When CsYVCl6 (P312, no. 149) is calculated with r²SCAN+U+rVV10, the Cl quadrupolar coupling constant C_Q (absolute value) is 10.0 MHz and the Cl NQR frequency ν_NQR (highest line) is 5.38 MHz.
We ran r²SCAN + spin-orbit coupling on CoNi2 (I4/mmm) and found that its μ_orb of Co (spins ∥ c) is 0.083 μB, its μ_orb of Ni (spins ∥ c) is 0.046 μB, its m_orb(Co) for M ∥ a is 0.066 μB and its m_orb(Ni) for M ∥ a is 0.041 μB.
We ran r2SCAN on YNaO2 (R-3m, no. 166) (at the lattice parameters of YCuO2) and found that its lowest Γ-point phonon frequency excluding acoustic modes (imaginary reported as negative) is -194.2 cm^-1, its mean clamped-ion dielectric constant is 3.517, its polarization-averaged long-wavelength refractive index is 1.875 and its optical birefringence (extraordinary minus ordinary) is -0.275.
We ran r²SCAN+U on Ba3CoSb2O9 (P63/mmc, no. 194) and found that its net magnetic moment μ is 0.00 Bohr magnetons per atom. As measured, it has a saturation moment per atom of 0.1287 μB (single crystal, in a saturating field, in the basal plane, 1.3 K, pulsed-field magnetization above the 31.9 T saturation field).
We ran r2SCAN on CaPd3Ti4O12 (Im-3) and found that its net magnetic moment μ is 0.00 Bohr magnetons per atom.
We ran r²SCAN+rVV10 on Cu2FeGeTe4 (I-42m, no. 121) and found that its rigidity modulus is 23.8 GPa, its Young's modulus of elasticity is 62.8 GPa, its Poisson's ratio ν is 0.32, its ρ is 5.99 g/cm3, its bulk modulus B is 57.1 GPa and its universal anisotropic index is 0.81.
We ran r2SCAN on the (010) surface plane of LaPdAl4 (Cmcm, no. 63) (top layer 2 Al, then Al and, on the other side, top layer Al, then La) and found that its average surface energy is 1.25 J m-2 and its average tensile surface stress (τ_11 + τ_22)/2 is 0.2 N/m.
When TiRhBi (F-43m) is calculated with r2SCAN, the avg. Bader charge (Ti) is 1.43 e, the avg. Bader charge (Rh) is -1.29 e and the avg. Bader charge (Bi) is -0.14 e.
We ran r2SCAN on BaIn4Se7 (Pmn21, no. 31) and found that its ρ is 5.13 g/cm3, its decomposition energy (negative if stable) is 35 meV per atom and its cohesive energy is 3.44 eV per atom.
We ran r2SCAN on Rh3PtSn2 (Pmc21, no. 26) and found that its ρλ product along the least favorable axis is 30.1 ×10⁻¹⁶ Ω m².
We ran r2SCAN on Sc8CTe4S3 (R-3m, no. 166) and found that its number of 3d electrons per scandium atom in filled states is 1.9, its centre of gravity of the occupied Sc 3d states with respect to the Fermi energy is -2.97 eV, its number of 2p electrons per carbon atom in filled states is 3.5, its centre of gravity of the occupied C 2p states with respect to the Fermi energy is -2.90 eV, its number of 5s electrons per tellurium atom in filled states is 1.7 and its centre of gravity of the occupied Te 5s states with respect to the Fermi energy is -12.23 eV.
When Sb4Se3S3 (P21/m) is calculated with r²SCAN+rVV10, the nearest-neighbour bond length d(Sb–S) is 2.46 Å and the nearest-neighbour bond length d(Sb–Se) is 2.66 Å.
When orthorhombic WO2 is calculated with r²SCAN+U shifted to the HSE06 gap, the index of refraction for a-polarized light (589 nm) is 4.17, the RI at 589 nm (along b) is 4.03 and the n (E ∥ c, λ = 589 nm) is 2.85.
We ran r²SCAN+rVV10 shifted to the HSE06 gap on Cs2Li3I5 (C2/m, no. 12) and found that its RI at 589 nm (along b) is 1.87, its principal index of refraction at λ = 589 nm with vibration direction 10° from c is 1.88 and its refractive index at 589 nm nearly parallel to a* is 1.88.
We ran r²SCAN-L on CaHf2Ir2 (I4/mmm, no. 139) (at the lattice parameters of CaNb2Ir2) and found that its DOS within ~0.2 eV of E_F is 0.687 states/eV per atom.
When NiAs-type MgSe is calculated with r2SCAN, the vibrational Helmholtz energy A_vib at 50 K is 32 meV per atom, the vibrational Helmholtz energy A_vib at 100 K is 29 meV per atom, the vibrational Helmholtz energy A_vib at 200 K is 12 meV per atom, the vibrational Helmholtz energy A_vib at 298 K is -16 meV per atom, the vibrational Helmholtz energy A_vib at 600 K is -145 meV per atom and the vibrational Helmholtz energy A_vib at 1000 K is -376 meV per atom.
We ran r²SCAN+rVV10 on Pd8AuBi2 (C2/m) and found that its atomic volume is 16.8 A^3/atom.
We ran HSE06 on a Ge dopant on a Hf site in a-HfSiO4 (site-averaged) (remark: this method failed its lab check; a learned potential made the glass) and found that its (0/-) thermodynamic transition level above the valence band edge is 4.06 eV, its (0/-) thermodynamic transition level below the conduction band edge is 1.88 eV, its (-/2-) thermodynamic transition level above the valence band edge is 3.40 eV, its (-/2-) thermodynamic transition level below the conduction band edge is 2.54 eV, its (0/2-) thermodynamic transition level above the valence band edge is 3.73 eV and its (0/2-) thermodynamic transition level below the conduction band edge is 2.21 eV.
We ran r2SCAN on ZnGa3 (P4/mmm, no. 123) (+1% strain applied along the [110] axis) (remark: doubtful) and found that its strain energy E_s is 0.554 meV per atom.
When NbCu4 (I4/m, no. 87) is calculated with PBEsol+DMFT, the largest long-lived d-shell local moment in the paramagnetic state is 0.280 μB, the max. instantaneous d moment is 1.798 μB and the quasiparticle mass renormalisation is 1.143.
We ran r2SCAN on Mg3Co2 (P4132, no. 213) and found that its net magnetic moment μ is 0.62 Bohr magnetons per atom.
We ran r2SCAN on Sr6Nb7O21 (R-3) (remark: metallic, and in good metals electrons carry most of the heat) and found that its B/G is 1.94, its longitudinal elastic wave velocity (v_l) is 7.69 km/s, its speed of sound (transverse waves) is 4.25 km/s, its v_m is 4.74 km/s, its θ_D is 595 K and its κ_ph,min is 1.6 W m⁻¹ K⁻¹.
We ran PBEsol on Y4Zn3Ga (R-3m, no. 166) (+2.4% strain applied along the [1-100] axis) and found that its calculated band-gap energy is 0.00 eV.
We ran optB86b-vdW on NbCoNiAl (F-43m, no. 216) (at 1.5 GPa) and found that its net magnetic moment μ is 0.19 Bohr magnetons per atom.
When the (010) surface plane of Pd6Ag5Bi (Cmmm, no. 65) (18.7 Å thick) is calculated with HSE06, the work function is 4.52 eV.
We ran SevenNet-l3i5 (machine-learned potential) on NbZn2 (Immm, no. 71) (at the lattice parameters of NbPd2) and found that its lowest Γ-point phonon frequency excluding acoustic modes (imaginary reported as negative) is 100.2 cm^-1.
We ran r²SCAN+rVV10 on Pt3RhTe8 (R-3m, no. 166) and found that its number of 5d electrons per platinum atom in filled states is 8.8, its centre of gravity of the occupied Pt 5d states with respect to the Fermi energy is -4.11 eV, its number of 4d electrons per rhodium atom in filled states is 8.3, its centre of gravity of the occupied Rh 4d states with respect to the Fermi energy is -2.67 eV, its number of 5s electrons per tellurium atom in filled states is 1.9 and its centre of gravity of the occupied Te 5s states with respect to the Fermi energy is -11.57 eV.
We ran HSE06 on Fr3RbK2Bi2 (P3m1, no. 156) and found that its calculated band-gap energy is 0.15 eV.
When Ba3Ga4Si2 (C2/m) is calculated with r2SCAN, the plasma energy ħω_p is 2.4 eV, the RMS Fermi speed is 0.37 ×10⁶ m/s, the logarithmic average phonon frequency ω_log is 11 meV, the coupling-weighted RMS phonon energy is 14 meV, the λ⟨ω²⟩ is 130 meV² and the energy below which phonons contribute 50% of the EPC constant λ is 9.2 meV.
When CaAu3Sn2 (C2/m, no. 12) is calculated with r2SCAN, the C46 is 1.4 GPa.
We ran r2SCAN on Y3Ni2 (Cmmm) and found that its d(log moment)/d(log volume) is 1.36 and its bulk modulus B is 64.2 GPa.
When TlI-type AgCl (Cmcm, no. 63) is calculated with r2SCAN, the main component V_zz of the EFG tensor at Ag is 5.64 ×10²¹ V/m², the quadrupole asymmetry parameter for silver is 0.02, the main component V_zz of the EFG tensor at Cl is -4.99 ×10²¹ V/m², the quadrupole asymmetry parameter for chlorine is 0.18, the Cl quadrupolar coupling constant C_Q (absolute value) is 9.86 MHz and the Cl NQR frequency ν_NQR (highest line) is 4.96 MHz.